DFT results

compound	space group	case	theory	remark	result	expt.
β-Ga2O3	C2/m	(001) surface, ending in O over Ga, from the bulk band edges	hybrid DFT (HSE06)	-	surface ionisation energy 9.21 eV	-
orthorhombic ScZr2Al	No. 63	-	DFT (r2SCAN)	-	unscreened Drude plasma frequency ħω_p 2.69 eV; smallest principal Drude plasma energy ħω_p 2.33 eV; lowest-energy plasmon 15.06 eV; αs (opaque sample) 41 %; visible transmittance T_vis at a film thickness of 10 nm 21 %; width of the hyperbolic region 0.00 eV	-
orthorhombic CsCuO2	No. 63	-	hybrid DFT (HSE06)	-	cell volume per atom 22.1 Å3/atom	volume 21.59 Å³/atom (diffraction)
Rb2LiCmI6	Fm-3m	-	r2SCAN+rVV10	-	electron effective mass mn* (density of states) 19 m_0; effective density of states at the conduction band edge at room temperature 2e+21 cm^-3; ΔE to next CB (same spin) 0.09 eV; effective mass (holes) 1.2 m_0; mh* (DOS) 5.0 m_0; effective density of states in the valence band at room temperature 2.8e+20 cm^-3	-
cubic Xe	No. 229	under 3 GPa	r2SCAN+D3(BJ)	-	cell volume per atom 44.7 Å3/atom	-
hexagonal BaO	No. 194	-	the relaxation of a second structure type (r2SCAN+rVV10)	-	DFT energy gap change upon transition to the B1 (rock-salt) phase -0.12 eV; relative volume change on going to the rocksalt phase -14.4 %	-
Al7BN8	Cm	-	DFT (r2SCAN)	-	highest phonon frequency ω_max 958 cm^-1; highest long-wavelength LO phonon frequency ωLO 958 cm^-1; average phonon frequency 547 cm^-1; Debye temperature ΘD based on the mean phonon frequency ⟨ω⟩ 1050 K; maximum phonon gap 0 cm^-1; zero-point energy 101.8 meV/atom	-
monoclinic TiV2O6	No. 12	-	r2SCAN+U	-	magnetic moment per atom 0.00 μB per atom	-
monoclinic Ca4Ta2O9	No. 14	600 K	DFT (r2SCAN)	-	100 × F_cubic/F_harmonic at classical thermal displacements 22; percent 4-phonon contribution to τ⁻¹ of heat-carrying phonons 19; off-diagonal contribution to lattice thermal conductivity in percent 58	-
rhombohedral CrVO3	No. 161	-	hybrid DFT (HSE06)	-	magnetic moment per atom 0.00 μB per atom	-
triclinic Tl3BiO3	No. 2	-	r2SCAN+rVV10	-	interlayer slip barrier per unit area 7.32 meV/Å^2	-
monoclinic Sr3CuIrO6	No. 15	300 K	DFT (r2SCAN)	-	lattice thermal conductivity (kL) 4.7 W/(m K); isotopically pure lattice thermal conductivity 4.7 W/(m K); lattice thermal conductivity at a crystallite size of 100 nm 3.4 W/(m K); phononic thermal diffusivity 1.9 mm²/s; isochoric volumetric heat capacity 2.50 MJ/(m³ K); heat-capacity-weighted anharmonic phonon linewidth as a percentage of frequency 1.9	-
monoclinic SrCaPb2Br8	No. 10	-	r2SCAN+rVV10	-	cell volume per atom 35.3 Å3/atom	-
CdZnO2	Cmc21	-	DFT (r2SCAN)	-	electron effective mass mn* (density of states) 0.11 m_0; effective density of states at the conduction band edge at room temperature 9.5e+17 cm^-3; effective mass (holes) 1.1 m_0; mh* (DOS) 1.9 m_0; effective density of states in the valence band at room temperature 6.7e+19 cm^-3; E(VB) − E(VB−1) 0.04 eV	-
hexagonal WB4	No. 194	-	DFT (r2SCAN)	-	formation enthalpy -0.24 eV/atom	-
rhombohedral SrAuZnGa	No. 160	-	DFT-PBEsol	-	c13 24.81 GPa; c33 72.76 GPa; c44 15.47 GPa; νH 0.315; longitudinal acoustic velocity (polycrystalline average) 3.365 km s⁻¹; transverse sound velocity vt of the polycrystalline aggregate 1.750 km s⁻¹	-
rock salt MnO	No. 225	-	LAK	-	formation enthalpy -1.97 eV/atom	formation enthalpy -385.1 kJ/mol (cubic, 298 K)
tetragonal CsLi2BaBr5	No. 123	rubidium atom occupying a barium lattice site, 1-in-4 replacement	hybrid DFT (HSE06)	-	theoretical largest spacing between adjacent energy levels near the Fermi level 5.358 eV; theoretical energy gap between occupied and unoccupied states 0.000 eV	-
trigonal KSnP	No. 156	-	DFT-PBEsol	-	lowest q = 0 optical phonon frequency ν_opt (minus sign if imaginary) 92.84 cm^-1	-
LaSmSiO5	C2/m	-	DFT (r2SCAN)	-	formation enthalpy -3.49 eV/atom	-
triclinic C28H28Cl6Fe2N4O2S2	No. 2	-	r2SCAN+rVV10	-	2p orbital population per N atom (occupied states) 3.4; barycentre of the filled part of the N 2p band referenced to the valence band edge Ev -6.44 eV; 1s orbital population per H atom (occupied states) 0.6; barycentre of the filled part of the H 1s band referenced to the valence band edge Ev -7.02 eV; 3d orbital population per Fe atom (occupied states) 6.7; barycentre of the filled part of the Fe 3d band referenced to the valence band edge Ev -0.56 eV	-
defect chalcopyrite ZnIn2Se4	-	electrons	HSE06 + spin-orbit coupling	-	Seebeck coefficient α for a doping density of 1e+18/cm³ at room temperature -258 μV/K; Seebeck coefficient α for a doping density of 1e+19/cm³ at room temperature -97 μV/K; Seebeck coefficient α for a doping density of 1e+20/cm³ at room temperature -26 μV/K	-
hexagonal Ti4GeC2S	No. 187	lattice fixed to that of Hf4GeC2S	HSEsol	-	theoretical VBM–CBM gap 0.00 eV	-
trigonal ZrTeS	No. 156	-	r2SCAN+rVV10	-	mean energy of the filled sulfur 3p states measured from the Fermi level -4.06 eV	-
monoclinic Mo4C	No. 4	-	DFT (r2SCAN)	-	formation enthalpy -0.04 eV/atom	-
tetragonal TiNiAl2	No. 123	(110) surface, film 4.0 angstroms in thickness	DFT (LDA)	doubtful: it includes the strain energy of another functional's geometry	γ_surf 1.96 J/m2	-
tetragonal Pt4CoCuAl6	No. 139	+1% equibiaxial strain in (001)	DFT (LDA)	-	density of states N(E) averaged over approximately EF ± 0.4 eV 0.360 states/eV per atom	-
CaLaPd10	Pmmm	-	DFT (r2SCAN)	-	width of the hyperbolic region 0.00 eV; average interband ε₂ between 800 and 2500 nm 36	-
orthorhombic Mn2CoRu3Sn2	No. 69	-	DFT-PBEsol	-	density of states N(E) averaged over approximately EF ± 0.4 eV 0.625 states/eV per atom; DOS spin polarization near EF 50.94 %; shear modulus (VRH average) 97.88 GPa; aggregate Young's modulus Y (VRH) 254.1 GPa; maximum zone-centre phonon frequency ω_max of the modelled cell 296.8 cm^-1; max. atomic spin moment ms 3.254 μ_B	-
cubic Sc2O3	Ia-3	Mg on Sc's site next to a vacancy of O	hybrid DFT (HSE06)	shallow levels aren't counted	most positive stable charge state 1 e; q_min (most negative stable charge) -1 e	-
monoclinic InAlTe3	No. 9	vacant aluminum site, Δμ at the growth limit of lowest defect ΔHf	r2SCAN+rVV10 with HSE06 band edges	-	formation energy at the VBM for charge state +1 1.16 eV; formation energy at the VBM for charge state 0 1.36 eV; formation energy at the VBM for charge state -1 1.85 eV; formation energy at the VBM for charge state -2 2.90 eV; formation energy at the VBM for charge state -3 4.21 eV	-
triclinic NiCrO3	No. 2	-	r2SCAN+U	-	bulk modulus B0 204 GPa	-